DFT results

Q: What does AFQMC on the volume (with the RPA's size correction) give for Ruddlesden-Popper SnBa2O4 (I4/mmm)?
A: The bulk modulus K calculated with AFQMC is 110.8 GPa, the volume from auxiliary-field quantum Monte Carlo is 16.27 Å3/atom and the AFQMC volume correction is 0.1 %.
Measurements on SnBa2O4 (I4/mmm) find a volume of 16.17 Å³/atom (diffraction).

Q: What does AFQMC on the volume (with the RPA's size correction) give for AlScMgO4 (R3m)?
A: The bulk modulus K calculated with AFQMC is 172.1 GPa, the volume from auxiliary-field quantum Monte Carlo is 10.77 Å3/atom and the AFQMC volume correction is 0.2 %.
As measured, AlScMgO4 (rhombohedral YbFe2O4-type layered, R-3m) has a bulk modulus of 143 GPa (300 K, high-pressure synchrotron powder XRD).